Within r²SCAN+rVV10, SrSbAs (P21/m) is found to have a L* of 65, a CIELAB a* (+ red, − green) of 13, a CIELAB b* (+ yellow, − blue) of 1 and a CIELAB chroma C* of 13.
Sc2CoAl4Ge2 (I4/mmm) was studied in DFT (r2SCAN), where its R at λ = 450 nm equals 45 %, its R at λ = 550 nm equals 45 %, its R at λ = 633 nm equals 45 % and its R at λ = 650 nm equals 45 %.
Within DFT (r2SCAN), Y3MgRhIr2Zn2 (Amm2) is found to have a heat of formation of -0.73 eV atom⁻¹.
Within DFT-PBEsol, a neutral vacant Si site in Ti3Si (Pm-3n) (32 atoms/cell) is found to have a density of states within about 0.4 eV of the Fermi energy of 1.407 states/eV per atom.
Within r²SCAN+SOC, BaAuTeF (P4/nmm) (remark: The undoped crystal's own electrons and holes change the coefficient by 10 μV/K or more up to 10¹⁸ per cm³ at 900 K, and the second set's often at heavier doping and lower temperature too. Those values hang on the gap, and on giving electrons and holes the same relaxation time. r2SCAN usually makes a gap too narrow. HSE06 gives these bands a gap of 1.33 eV) is found to have an intrinsic σ/τ along the a axis at 600 K of 0.0024 ×10¹⁸ per Ω m s, an intrinsic σ/τ along the a axis at 900 K of 0.063 ×10¹⁸ per Ω m s, an intrinsic c-axis conductivity per unit relaxation time (σc/τ) at T = 600 K of 0.00011 ×10¹⁸ per Ω m s and an intrinsic c-axis conductivity per unit relaxation time (σc/τ) at T = 900 K of 0.0023 ×10¹⁸ per Ω m s.
Within r²SCAN+SOC, holes in defect chalcopyrite ZnGa2S4 (I-4) is found to have an absolute Seebeck coefficient S(T = 300 K) at doping level N = 1e+18 cm⁻³ of 639 μV/K, an absolute Seebeck coefficient S(T = 300 K) at doping level N = 1e+19 cm⁻³ of 442 μV/K, an absolute Seebeck coefficient S(T = 300 K) at doping level N = 1e+20 cm⁻³ of 253 μV/K and an absolute Seebeck coefficient S(T = 300 K) at doping level N = 1e+21 cm⁻³ of 99 μV/K.
Within r²SCAN with HSE06 band edges, Er on Y's site in YBO2Se (Cmc21) (in the growth that favours it most) is found to have an E_f(q = +1, EF = E_VBM) of 0.39 eV, an E_f(q = 0, EF = E_VBM) of 0.45 eV and an E_f(q = -2, EF = E_VBM) of 7.61 eV.
In4BP5 (R3m) was studied in vdW-DF2, where its density of states within about 0.2 eV of the Fermi energy equals 0.040 states/eV per atom.
In the lab, HfRu (Pm-3m) shows a formation enthalpy of -183.6 kJ/mol (calorimetry). Within optB86b-vdW, B2 HfRu is found to have a heat of formation of -0.79 eV atom⁻¹.
Within vdW-DF3-opt1, Bi2Br4ICl (Cm) is found to have a lowest ω_opt(Γ) (< 0 if imaginary) of 34.32 cm^-1.
the (211) zinc-blende CaTe surface was studied in DFT (r2SCAN), where its surface energy equals 0.51 J/m^2.
FeGaTeO6 (P-31c) was studied in r²SCAN+U, where its electron DOS effective mass equals 13 m0, its Nc at 300 K equals 1.2e+21 per cm³, its energy difference from the first conduction band to the next with the same spin equals 0.06 eV, its mh equals 3.5 m0, its density-of-states mass md* for holes equals 7.4 m0 and its effective DOS Nv (T = 300 K) equals 5e+20 per cm³.
Within hybrid DFT (HSE06), Mg3PN (P4/mbm) is found to have a theoretical energy gap of 2.28 eV.
Electron carriers in SiSe2 (P21/c) was studied in r²SCAN+SOC, where its absolute Seebeck coefficient S(T = 600 K) at doping level N = 1e+18 cm⁻³ equals -671 μV/K, its absolute Seebeck coefficient S(T = 600 K) at doping level N = 1e+19 cm⁻³ equals -473 μV/K, its absolute Seebeck coefficient S(T = 600 K) at doping level N = 1e+20 cm⁻³ equals -276 μV/K and its absolute Seebeck coefficient S(T = 600 K) at doping level N = 1e+21 cm⁻³ equals -94 μV/K.
Within DFT-PBEsol, LuTaN2O (P4mm) (under 10 GPa) is found to have a K0 of 191 GPa.
In experiments on BiMn2O5 (Pbam), the volume is 11.59 Å³/atom (diffraction). Within BEEF-vdW, mullite-type BiMn2O5 is found to have a V/N of 12.1 Å³ per atom.